{"formula": "AlN/In0.125Al0.5Ga0.375N on AlN(0001)", "xc": "HSE06 with spin–orbit coupling", "remark": "this method failed a lab check: barrier for holes", "valence band discontinuity ΔEv (positive if higher in AlN) [eV]": -0.755}
{"formula": "Y3AsTe2", "sg": "Immm", "xc": "r2SCAN+rVV10", "B0 [GPa]": 71}
{"formula": "IrLa₂", "sg": "Pnma, #62", "xc": "r2SCAN", "average interband contribution to Im(ε) in the 800–2500 nm range": 32}
{"formula": "In2SnTe", "sg": "I-42d", "case": "at 300 K", "xc": "r2SCAN+rVV10", "wavenumber below which modes carry 50% of the heat in a polycrystal with 100 nm grains [cm⁻¹]": 36, "wavenumber below which modes carry 90% of the heat in a polycrystal with 100 nm grains [cm⁻¹]": 86}
{"formula": "(1 1 -1)-oriented AuBaSbTe₃ surface", "sg": "P2₁/m, #11", "case": "2 Te termination above Au, from the bulk band edges", "xc": "r2SCAN+rVV10", "surface IP [eV]": 4.6}
{"formula": "Cs₂MnCl₄ (cesium tetrachloromanganate(II))", "sg": "C2/m, #12", "case": "Bi incorporated on the Mn sublattice, 1 in 4", "xc": "r2SCAN", "remark": "doubtful", "calculated widest band gap in the vicinity of the Fermi level [eV]": 1.277}
{"formula": "CsS₄SiSm", "sg": "P2₁2₁2₁, #19", "case": "at 600 K", "xc": "r2SCAN+rVV10", "median velocity of phonons carrying heat along the worst-conducting direction [km/s]": 1.2, "median relaxation time of heat-carrying phonons along the lowest-κ direction [ps]": 6.9}
{"formula": "CIrV₂", "sg": "R3m, #160", "case": "193Ir Mössbauer parameters", "xc": "r2SCAN", "Ir isomer shift δ (vs. Ir metal) [mm/s]": 0.57}
{"formula": "Bi₃Se₂TeY₆", "sg": "C2/m, #12", "xc": "r2SCAN+rVV10", "remark": "metallic, and in good metals electrons carry most of the heat", "B/G": 1.71, "longitudinal sound velocity vL [km/s]": 4.14, "transverse speed of sound [km/s]": 2.37, "average sound speed v_avg [km/s]": 2.64, "ΘD [K]": 258, "minimum lattice contribution to the thermal conductivity [W/m·K]": 0.53}
{"formula": "I₈In₃K₃Pb", "sg": "R-3m, #166", "xc": "r2SCAN+rVV10", "zz component of the In electric-field-gradient tensor in its principal axis system [×10²¹ V/m²]": 0.87, "In quadrupolar asymmetry parameter ηQ": 0.75, "In quadrupolar coupling magnitude [MHz]": 16.3, "frequency of the uppermost In NQR line [MHz]": 2.59}
{"formula": "LaInGa", "sg": "Imma", "xc": "r2SCAN", "La-5d N(EF) per eV per La atom": 0.87, "La-4f N(EF) per eV per La atom": 0.063, "In-5s N(EF) per eV per In atom": 0.009, "In-5p N(EF) per eV per In atom": 0.21, "Ga-4s N(EF) per eV per Ga atom": 0.018, "Ga-4p N(EF) per eV per Ga atom": 0.20}
{"formula": "N₈Si₅Sr₂", "sg": "Pnma, #62", "xc": "PBEsol ΔSCF, scaled to measurement", "estimated lowest 4f→5d absorption energy of Ce³⁺ [eV]": 3.00}
{"formula": "Ti2V2CN3", "sg": "Cmmm", "case": "+2.4% uniaxial strain along [001]", "xc": "AM05", "DOS near EF (about ±0.2 eV) [states/eV per atom]": 0.492}
{"formula": "C₂H₁₂F₆N₆Ti", "sg": "C2/m, #12", "xc": "G0W0+BSE", "ground-state direct-exciton binding energy [eV]": 1.472, "589 nm refractive index with excitonic contributions included": 1.478}
{"formula": "Cu₄Ge₄Hf₂Zr", "sg": "Immm, #71", "xc": "r2SCAN", "mean Bader basin volume V_Bader of Hf [Å^3]": 14.4, "mean Bader basin volume V_Bader of Zr [Å^3]": 15.0, "mean Bader basin volume V_Bader of Cu [Å^3]": 13.1, "mean Bader basin volume V_Bader of Ge [Å^3]": 18.6}
{"formula": "Ge₃Rh₂Sc₃", "sg": "Cmcm, #63", "xc": "r2SCAN", "CIE L*": 73, "CIELAB a*": 3, "CIELAB b*": 0.00, "C*ab": 3}